When Pb2F3 (space group Im-3m) is calculated with r2SCAN+rVV10, the volume is 18.8 Å³/atom. When cubic BFN (Ba<sub>2</sub>FeNbO<sub>6</sub>) (space group Fm-3m) is calculated with DFT (PBEsol), the volume is 13.1 Å³/atom. When monoclinic In<sub>15</sub>SnSi<sub>7</sub>O<sub>36</sub>(PO<sub>4</sub>) (space group Pm) is calculated with r2SCANh, the volume is 14.3 Å³/atom. We ran Hartree-Fock on chalcopyrite magnesium germanium diarsenide (P = 3 GPa) and found that its volume is 24.4 Å³/atom. When tetragonal Ta<sub>2</sub>Ir<sub>3</sub>Al<sub>3</sub> (space group P-4m2) is calculated with DFT (PBEsol), the volume is 15.0 Å³/atom. We ran r2SCAN+rVV10 on C9H10CuN6O (space group P-1) and found that its volume is 9.5 Å³/atom. When cubic TiTcRhGe (space group F-43m) is calculated with DFT (r2SCAN), the volume is 14.0 Å³/atom. We ran DFT (r2SCAN) on rhombohedral SrZnHf<sub>2</sub>O<sub>6</sub> (space group R-3) and found that its volume is 13.1 Å³/atom. We ran DFT (r2SCAN) on tetragonal Pd<sub>14</sub>InSb (space group P4/mmm) and found that its volume is 15.5 Å³/atom. Measurements on unstrained K2OsBr6 (Fm-3m) find a volume of 30.35 Å³/atom (diffraction). When K2OsBr6 (space group Fm-3m) (-2% uniaxial strain along [111]) is calculated with DFT (PBEsol), the volume is 29.2 Å³/atom. When monoclinic La<sub>3</sub>PSe<sub>2</sub> (space group C2/m) is calculated with r2SCAN+rVV10, the volume is 27.9 Å³/atom. When monoclinic La<sub>2</sub>AlN<sub>3</sub> (space group C2/c) is calculated with DFT (r2SCAN), the volume is 15.3 Å³/atom. We ran DFT (PBEsol) on tetragonal BaIrTe<sub>2</sub> (space group P4/nmm) and found that its volume is 29.1 Å³/atom. Experimentally, Dy2O3 (Ia-3) has a volume of 15.01 Å³/atom (diffraction). When trigonal dysprosium(III) oxide (Dy<sub>2</sub>O<sub>3</sub>) (space group P-3m1) is calculated with DFT (r2SCAN), the volume is 13.4 Å³/atom. We ran DFT (r2SCAN) on tetragonal Y<sub>2</sub>RhZn (space group P4/mmm) and found that its volume is 21.3 Å³/atom. When monoclinic Mg<sub>3</sub>Ag<sub>8</sub> (space group C2/m) is calculated with DFT (r2SCAN), the volume is 17.5 Å³/atom.